Simulation summary

SrAg4Sn2 intermetallic [P42/mnm] was studied in r2SCAN meta-GGA, where its electric field gradient Vzz at Sn equals -9.21 ×10²¹ V/m² and its asymmetry parameter of the electric field gradient at Sn equals 0.75. Cu2CdSiS4 [Pmn21] (on the r2SCAN structure) was studied in r2SCAN0, where its computed lowest direct bandgap equals 3.27 eV. When it is measured, the band gap is 2.45 eV (orthorhombic). Within HSE06 hybrid DFT, Hf4ZnN2 [P21/m] is found to have a DOS within ~0.4 eV of EF of 0.243 states/eV per atom. NaCl-type gallium(II) telluride (+2.25% biaxial strain in the (001) plane, other dimensions held) was studied in r2SCAN meta-GGA (remark: without LO-TO splitting), where its ω_max(Γ) equals 87 cm^-1. As measured, unstrained GaTe (monoclinic layered, C2/m) has a highest zone-centre phonon of 280 cm⁻¹ (300 K, Raman spectroscopy). Within DFT-LDA, a (0001)-oriented surface of hafnium disilicide [P6222] (11.3 Å film) (remark: doubtful) is found to have a DOS within ~0.2 eV of EF of 0.404 states/eV per atom. Within DFT-LDA, Re2FeSn3 intermetallic [Cmmm] is found to have a DOS within ~0.2 eV of EF of 0.770 states/eV per atom, a DOS spin polarization near EF of -39.57 % and a largest local magnetic moment (spin contribution) of 1.818 Bohr magnetons. Within r2SCAN+D3(BJ)-ATM, a neutral oxygen interstitial defect (O_{i}) in TaRh7 intermetallic [Fm-3m] (32-atom cell) is found to have a DOS within ~0.4 eV of EF of 0.938 states/eV per atom. The (310) surface of spinel LiTi2O4 [Fd-3m] was studied in r2SCAN meta-GGA, where its surface energy σ equals 1.31 J/m2. CaAl2Se4 [I422] was studied in DFT (PBEsol), where its lowest q = 0 optical phonon frequency ν_opt (minus sign if imaginary) equals 58.97 cm^-1, its relative permittivity εr (electronic contribution, averaged over directions) equals 6.408, its polarization-averaged long-wavelength refractive index equals 2.531 and its signed birefringence (nε − nω) equals 0.208. Ba2Mn2As2O [C2/m] was studied in r2SCAN meta-GGA, where its modulus of the manganese nuclear quadrupole coupling e²Qq/h equals 13.5 MHz, its highest Mn NQR frequency equals 3.69 MHz, its electric field gradient Vzz at As equals -1.49 ×10²¹ V/m², its asymmetry parameter of the electric field gradient at As equals 0.01, its modulus of the arsenic nuclear quadrupole coupling e²Qq/h equals 11.2 MHz and its highest As NQR frequency equals 5.59 MHz. Within r2SCAN+rVV10, CdZn2Te3 (cadmium zinc telluride) [Cc] is found to have a ΔHf of -0.52 eV per atom. Within r2SCAN meta-GGA, CaInF5 (calcium indium fluoride) [C2/c] is found to have a crystallographic density Dx of 5.03 g/cm^3, an energy relative to competing phases of 11 meV per atom and a cohesive energy of 4.68 eV per atom.